[r2SCAN] intermetallic LiScPdSn in F-43m, #216, Ga atom occupying a Sn lattice site, 1 in 8: lattice constant a = 6.472 Å, mean distance from the doped site to its 8 nearest neighbours = 2.731 Å, change in volume per atom = -1.006 %
[r2SCAN] Eu2Si2O7 (europium disilicate) in Pnma, #62: electrons per atom (filled shells, O 2p) = 5.0, band centre from the valence band top (filled shells, O 2p) = -2.74 eV
[r2SCAN] intermetallic Ta2RhIrSn2 in Pm, #6: elastic constant (C46) = 6.6 GPa
[r2SCAN] BaRhRuO6 (barium rhodium ruthenium oxide) in P312, #149: mean on site force constant (Ba) = 68 N/m, mean on site force constant (Rh) = 556 N/m, mean on site force constant (Ru) = 545 N/m, mean on site force constant (O) = 196 N/m
[HSE06] rhombohedral double perovskite BiBa2SbO6: calculated band gap = 2.87 eV
[r2SCAN+U] Mg14NiCrO16 (magnesium nickel chromium oxide) in Pmmm, #47: electron mass (along a) = 1.2 m_e, electron mass (along c) = 6.3 m_e, electron mass (along b) = 17 m_e
[PBEsol] Mn3B4 in Immm: density of states within about 0.2 eV of the Fermi level = 0.629 states/eV per atom, spin polarisation near the Fermi level = 17.73 %, largest spin moment on one atom = 1.639 μB; vs expt.: ordered moment 2.92 μB (orthorhombic, for Mn, 4.2 K, Mn I site)
[GLLB-SC] BeZn3Se4 (beryllium zinc selenide) in P-43m, #215, +3% uniaxial strain along [001], other dimensions held: hole mass (harmonic mean over directions) = 0.363 m_e
[r2SCAN+rVV10] C17H15BrO2 in P2_1, #4: mean Bader charge (C) = 0.09 e, mean Bader charge (H) = 0.06 e, mean Bader charge (O) = -1.18 e, mean Bader charge (Br) = -0.10 e
[HSE06] C6H12MnN8O4 in P-1, #2: calculated band gap = 2.10 eV
[r2SCAN] intermetallic Ni5RuZn4 in P4/mmm, #123: resistivity times mean free path along worst axis = 15.1 ×10⁻¹⁶ Ω m², spin polarisation of current = 4 %
[rev-vdW-DF2] CdI2-type silicon disulfide: lowest optical phonon at the zone centre (negative if imaginary) = 228.6 cm⁻¹
[r2SCAN+rVV10] TlSrHoCl6 (thallium strontium holmium chloride) in P-31c, #163: electron mass (in the ab plane) = 2.3 m_e, electron mass (along c) = 1.1 m_e
[optB88-vdW] Zn2Cd3Se4Te in Cm, #8, neutral Cd vacancy (site 3 of 3), 30-atom cell, from the pure elements (remark: doubtful: it includes the strain energy of another functional's geometry): defect formation energy = 1.26 eV
[AM05] TaMnPd6 in P4/mmm, at 10 GPa: calculated band gap = 0.00 eV
[r2SCAN+U+rVV10] CsYVCl6 (cesium yttrium vanadium chloride) in P312, #149: field gradient Vzz (V) = -0.154 ×10²¹ V/m², field gradient's asymmetry (V) = 0.00, quadrupole coupling size (V) = 0.194 MHz, highest NQR line (V) = 0.042 MHz, field gradient Vzz (Cl) = -5.09 ×10²¹ V/m², field gradient's asymmetry (Cl) = 0.66
[r2SCAN] Ge2B2O5 in P1, #1, at 300 K: frequency below which heat is carried in 100 nm grains (50%) = 50 cm-1, frequency below which heat is carried in 100 nm grains (90%) = 168 cm-1
[r2SCAN] CsAgCl3 (cesium silver chloride) in I4/mmm, #139, neutral C in an interstitial position, 40-atom cell: largest shift of a host atom = 1.032 Å
[r2SCAN] spinel ZnGa2O4 in Fd-3m: isotropic shear modulus = 87.2 GPa, isotropic Young's modulus = 228 GPa, isotropic Poisson's ratio = 0.308, elastic constant C11 = 271 GPa, elastic constant C12 = 161 GPa, elastic constant C13 = 161 GPa; vs expt.: Young's modulus 227 GPa (polycrystal)
[r2SCAN+rVV10 with HSE06 band edges] Mg4ZnSe5 (magnesium zinc selenide) in R3m, #160, interstitial Se, in the growth that favours it most (remark: further charges may be stable): formation energy with Fermi level at valence band top (charge +2) = 0.92 eV, formation energy with Fermi level at valence band top (charge +1) = 1.29 eV, formation energy with Fermi level at valence band top (charge 0) = 1.62 eV, formation energy with Fermi level at valence band top (charge -1) = 4.37 eV, formation energy with Fermi level at valence band top (charge -2) = 7.26 eV
[r2SCAN] TiGeSi in Cmcm: permittivity at 633 nm (ε1) = 14, permittivity at 633 nm (ε2) = 24
[r2SCAN] MoSiC2 in R3m: lattice constant a = 3.106 Å, lattice constant c = 16.69 Å, density = 5.290 g/cm³, mean distance to the nearest neighbour = 1.929 Å, shortest distance between two atoms = 1.872 Å
[Meep, on r2SCAN+rVV10 with the gap of HSE06] Bi8Cd4Mg4Li7Na in Cm, #8: wire-grid extinction ratio at 365 nm = 52.3 dB, wire-grid transmittance at 365 nm = 59 %
[PBEsol] V6CN5 in Amm2, #38: lowest optical phonon at the zone centre (negative if imaginary) = 225.4 cm⁻¹, electron-phonon coupling constant λ = 0.168, electrons' mean free path at 300 K = 15.43 nm
[r2SCAN] intermetallic Mn2Pt5Ga in Cmmm, #65, neutral Mn vacancy, Mn-rich: defect formation energy = 2.38 eV
[r2SCAN] CaNi4Sn2 in I4/mcm (remark: metallic, and in good metals electrons carry most of the heat): bulk over shear modulus = 3.44, longitudinal sound speed = 4.73 km/s, transverse sound speed = 2.17 km/s, mean sound speed = 2.44 km/s, Debye temperature = 287 K, minimum lattice thermal conductivity = 0.79 W/(m K)
[r2SCAN+U] AgMnP2O8 in P-1, #2: elastic constant (C11) = 127 GPa, elastic constant (C12) = 7.9 GPa, elastic constant (C13) = 26.1 GPa, elastic constant (C22) = 109 GPa, elastic constant (C23) = 20.0 GPa, elastic constant (C33) = 52.7 GPa
[r2SCAN with HSE06 band edges] RbZn2HP2O8 in P-1, #2, In atom occupying a Zn lattice site, site 2i at 0.31 0.39 0.89, in the growth that favours it most: formation energy with Fermi level in mid gap = 1.14 eV
[r2SCAN+rVV10] Y2NiSb4 in P-4m2: bulk modulus = 78 GPa
[r2SCAN] In3NPSb in Cm, neutral Sb vacancy (site 1 of 2), 36-atom cell: density of states within about 0.4 eV of the Fermi level = 0.096 states/eV per atom
[r2SCAN+rVV10] film of cubic CuI(100) on cubic InAs(100), coincidence cell 3: shortest distance across = 2.31 Å
[PBEsol+DMFT] Ti4CoSe8 (titanium cobalt selenide) in C2/m, #12, on the lattice of Ti4CoS8: largest lasting moment of a d shell in the paramagnet = 0.369 μB, largest instantaneous moment of a d shell = 1.500 μB, mass enhancement of the quasiparticles = 1.349